DFT results

Task: estimate the r2SCAN result for La2MnC2 (lanthanum manganese carbide) (C2/m).
Answer: bulk modulus B 78 GPa

Q: What does r2SCAN give for LiY6Al3S14 (lithium yttrium aluminum sulfide) (P3)?
A: The bulk modulus B is 65 GPa.

Q: What does r2SCAN+rVV10 give for Pd2Te3 (palladium telluride) (R-3m)?
A: The bulk modulus B is 66 GPa.

Q: What does r2SCAN give for NaLiB2C2 (P-3m1)?
A: The bulk modulus B is 151 GPa.

Q: What does r2SCAN give for UZr3C4 (I4/mmm)?
A: The bulk modulus B is 228 GPa.

Task: estimate the PBEsol result for TaNb3As4P4 (P1).
Answer: bulk modulus B 151 GPa

Task: estimate the r2SCAN result for intermetallic MgRuPtSn (Pmmm).
Answer: bulk modulus B 166 GPa

Task: estimate the r2SCAN result for Li2PaWO6 (P-1).
Answer: bulk modulus B 133 GPa

Q: What does r2SCAN give for intermetallic Hf5GaSn3 (P6_3/mcm)?
A: The bulk modulus B is 124 GPa.

Q: What does r2SCAN give for cementite-type Co3C?
A: The bulk modulus B is 250 GPa.
As measured, Co3C (Pnma) has a bulk modulus of 237 GPa (synchrotron XRD in a diamond anvil cell).

Q: What does r2SCAN give for BaCuAs (barium copper arsenide) (P-6m2)?
A: The bulk modulus B is 57 GPa.

Task: estimate the PET-MAD-S 1.6 (machine-learned potential) result for Cu2Cd2SSe3 (Cmmm).
Answer: bulk modulus B 80 GPa

Q: What does r2SCAN give for MgNi4In8 (I4/mmm)?
A: The bulk modulus B is 90 GPa.

Q: What does r2SCAN give for La2Sn2O7 pyrochlore?
A: The bulk modulus B is 173 GPa.
In experiments on La2Sn2O7 (Fd-3m), the bulk modulus is 183 GPa (powder, synchrotron XRD in diamond anvil cell).

Task: estimate the SevenNet-0 (machine-learned potential) result for intermetallic Zr5Ni2 (C2/c).
Answer: bulk modulus B 107 GPa

Task: estimate the PBEsol result for K2AuBr3Cl (Amm2).
Answer: bulk modulus B 13 GPa

Q: What does r2SCAN give for Sc2N (scandium nitride) (R-3m)?
A: The bulk modulus B is 106 GPa.

Q: What does r2SCAN+U give for Tl5V3O12 (C2/c)?
A: The bulk modulus B is 60 GPa.

Q: What does r2SCAN+U give for KNi(CO3)2 (R-3)?
A: The bulk modulus B is 52 GPa.

Task: estimate the PBEsol result for LiLuOS (P4/nmm).
Answer: bulk modulus B 79 GPa

Q: What does r2SCAN give for MgHfN2 (R-3m)?
A: The bulk modulus B is 197 GPa.

Task: estimate the rVV10 result for TiSnPt2Se8 (P2/m).
Answer: bulk modulus B 43 GPa

Task: estimate the PBEsol result for Y3RuGa3Ge2 (yttrium ruthenium gallium germanide) (P-62m).
Answer: bulk modulus B 96 GPa

Task: estimate the r2SCAN result for La4InSnN (lanthanum indium tin nitride) (Cmcm).
Answer: bulk modulus B 55 GPa

Q: What does r2SCAN+U+rVV10 give for Na2Ni(C5O5)2·6H2O (P-1)?
A: The bulk modulus B is 27 GPa.

Q: What does r2SCAN give for intermetallic V5Cr4Ga (P4/mmm)?
A: The bulk modulus B is 124 GPa.

Q: What does r2SCAN+rVV10 give for wurtzite CdS (P63mc)?
A: The bulk modulus B is 63 GPa.
When CdS (P63mc) is measured, the bulk modulus is 62 GPa.

Task: estimate the r2SCAN result for intermetallic Y4AgZn3 (R-3m).
Answer: bulk modulus B 67 GPa

Task: estimate the r2SCAN result for intermetallic RuRh2Pd2 (P-3m1).
Answer: bulk modulus B 242 GPa

Q: What does r2SCAN+rVV10 give for CaMg5Sb4 (calcium magnesium antimonide) (P-3m1)?
A: The bulk modulus B is 46 GPa.

Task: estimate the r2SCAN result for intermetallic WPd7 (I4/mmm).
Answer: bulk modulus B 205 GPa

Q: What does r2SCAN give for Hf2GaN (P63/mmc)?
A: The bulk modulus B is 172 GPa.